{"compound": "glassy (In2O3)0.78(Ga2O3)0.22", "method": "r2SCAN+rVV10", "remark": "a learned potential made the glass", "average Z*(Ga) [e]": 2.97, "average Z*(In) [e]": 3.25, "average Z*(O) [e]": -2.13}
{"compound": "AgBa2GeSi2", "space_group": "Fmmm", "method": "r2SCAN", "EFG tensor eigenvalue V_zz for Si [×10²¹ V/m²]": 2.04, "(V_xx − V_yy)/V_zz at the Si site": 0.11}
{"compound": "L12 Rh3Ti", "experiment": "volume 13.96 Å³/atom (diffraction)", "method": "MACE-MPA-0 (machine-learned potential)", "mean atomic volume [Å^3/atom]": 14.4}
{"compound": "C8H20AuF6N4P", "space_group": "C2/m", "method": "r2SCAN+SOC", "valence-band spin splitting [meV]": 0.00, "valence-band spin-splitting strength α_v [eV Å]": 0.00, "SOC-induced conduction-band spin splitting [meV]": 0.00, "k-linear conduction-band spin-splitting coefficient [eV Å]": 0.00}